crystal, space group, system, functional, remark, result, observed
cubic Mg2NiPt, No. 225, -, r2SCAN, -, average net Bader charge per Mg atom 1.60 e; average net Bader charge per Ni atom -0.78 e; average net Bader charge per Pt atom -2.42 e, -
Ca2ZnAl, Fm-3m, -, r2SCAN, -, mean Ca Bader volume 15.3 Å^3; mean Zn Bader volume 31.5 Å^3; mean Al Bader volume 38.8 Å^3, -
cubic ordered Hg0.25Cd0.75Se, No. 215, -, DD-r2SCANH+SOC, -, calculated direct band gap 1.097 eV, -
tetragonal Al2SiO5, No. 141, -, HSE06, -, V/N 9.9 Å³ per atom, Al2SiO5 (P-1): volume = 9.14 Å³/atom (diffraction)
Ti3SnC, Cmcm, "(001) surface, ending in Ti over C", r2SCAN, -, work function φ 3.67 eV, -
triclinic Na8Ti5O14, No. 2, -, HSE06, -, calculated band-gap energy 5.33 eV, -
orthorhombic La2Pd2Au, No. 65, -, r2SCAN, -, V_zz at the La nucleus 6.62 ×10²¹ V/m²; EFG asymmetry (La) 0.23; abs(C_Q) for La 33.0 MHz; highest ν_NQR(La) 7.03 MHz; V_zz at the Pd nucleus -15.1 ×10²¹ V/m²; EFG asymmetry (Pd) 0.94, -
SrInF5, C2/c, -, r2SCAN, -, compression modulus 66 GPa, -
Na6NiCl8, Fm-3m, -, HSE06, -, calculated band-gap energy 4.64 eV, -
orthorhombic Ca3AgO4, No. 65, -, r2SCAN, -, E above hull 68 meV atom⁻¹; E_coh per atom 4.97 eV atom⁻¹; D_calc 4.48 g cm⁻³, -
tetragonal Ir2Al3, No. 139, -, PBEsol, -, ρ_0λ along c 47.03 10⁻¹⁶ Ω m², -
tetragonal V2Ni2Pd, No. 127, -, r2SCAN, -, average net Bader charge per V atom 1.09 e; average net Bader charge per Ni atom -0.77 e; average net Bader charge per Pd atom -0.65 e, -
orthorhombic Zn2NBr, No. 62, -, HSE06, -, calculated band-gap energy 3.40 eV, Zn2NBr (Pna21): band gap = 3.28 eV
orthorhombic Th2Se5, No. 60, -, r2SCAN shifted to the HSE06 gap, -, long-wavelength index of refraction 4.05; electronic part of the relative permittivity (ε_el) 16.4; optical anisotropy Δn in the long-wavelength limit 1.501; birefringence (λ = 589 nm) 1.731; direct optical absorption onset E_onset at 1 μm⁻¹ 1.42 eV, -
monoclinic Mg6Te5Se, No. 12, +1.2% shear deformation between [001] and [010], r2SCAN, -, direction-averaged hole mass m_h (harmonic mean) 0.379 m_0; elastic strain energy 0.404 meV atom⁻¹; shear stress τ 0.425 GPa, -
BaSi2B2O8, Pnma, holes, HSE06 + SOC, "The holes are so heavy that they may hop rather than move in bands, which the calculation assumes", "S (300 K, doping 1e+18 cm⁻³) 761 μV K⁻¹; S (300 K, doping 1e+19 cm⁻³) 563 μV K⁻¹; S (300 K, doping 1e+20 cm⁻³) 364 μV K⁻¹; S (300 K, doping 1e+21 cm⁻³) 162 μV K⁻¹", -
cubic ScFeZn4, No. 216, -, r2SCAN + SOC, -, orbital magnetic moment of scandium with spins along [110] 0.000 Bohr magnetons, -
Gd2Si0.125Ge0.875O5, No. 14, randomly substituted solid solution, HSE06, -, calculated band-gap energy 5.72 eV, -
monoclinic NaVP2Se6, No. 5, -, r2SCAN+rVV10 shifted to the HSE06 gap, -, calculated absorption onset relative to the band gap 0.02 eV; 589 nm absorption coefficient due to k-conserving transitions 4.3 per μm; ideal solar cell efficiency for a 0.5 μm thick absorber with direct absorption only 21.4 %, -
rhombohedral Mg8Mn3O11, No. 166, at 600 kelvin, r2SCAN+U, -, Λ_median of heat-carrying phonons 3.9 nm; median v_g of heat-carrying phonons 3.8 km/s; median phonon scattering time for heat-carrying modes 1.0 ps, -
monoclinic MnSi2Bi, No. 12, -, r2SCAN+rVV10, -, V/N 17.4 Å³ per atom, -
tetragonal MgZn2In, No. 123, -, r2SCAN, -, abs(C_Q) for Zn 1.13 MHz; highest ν_NQR(Zn) 0.321 MHz; V_zz at the In nucleus 3.46 ×10²¹ V/m²; EFG asymmetry (In) 0.00; abs(C_Q) for In 64.6 MHz; highest ν_NQR(In) 10.8 MHz, -
SrAg2Te2, C2/c, -, r2SCAN+rVV10, -, E above hull 92 meV atom⁻¹; E_coh per atom 3.43 eV atom⁻¹; D_calc 6.12 g cm⁻³; formation energy per atom including spin-orbit coupling -0.765 eV atom⁻¹, -
monoclinic Cs3LaNp2Te6, No. 12, -, r2SCAN+rVV10, -, m_h* (∥ b) 2.9 m_0; hole effective mass at 4° from the a axis 6.8 m_0; hole effective mass at 4° from the normal to the ab plane 16 m_0, -
tetragonal ZrVPt6, No. 123, -, r2SCAN, -, compression modulus 243 GPa, -
triclinic HgP15, No. 2, -, r2SCAN+rVV10, -, first-neighbor distance r(P–P) 2.18 angstrom; nearest-neighbour bond length d(Hg–P) 2.66 angstrom, -
orthorhombic perovskite NdGaO3, -, -, r2SCAN, 4f levels left out, E above hull 0.0 meV atom⁻¹; D_calc 7.52 g cm⁻³, "density = 7.561 g/cm³ (perovskite, from unit-cell volume)"
triclinic C30H28S2, No. 2, -, r2SCAN+rVV10, -, effective mass of electrons at an angle of 6° to the crystallographic b axis 3.6 m_0; electron effective mass m* along a direction tilted 8° from the reciprocal axis a* 15 m_0, -
PdCoO2 delafossite, -, "Rh-for-Co substitution (Rh_Co), site fraction 1/7", PBEsol, -, ΔE_sub 1.37 eV, -
trigonal Pt3In2Cu, No. 164, -, HISS, -, density of electronic states g(E) within roughly 0.2 eV on either side of the Fermi level 0.263 states/eV per atom, -
tetragonal Ir3Ag2Cu2, No. 107, -, PBEsol, -, V/N 14.1 Å³ per atom, -
ZnO, -, -, "r2SCAN, for one domain at 0 K", -, magnitude of the longitudinal piezoelectric coefficient d_33 along c 11.9 pC/N, -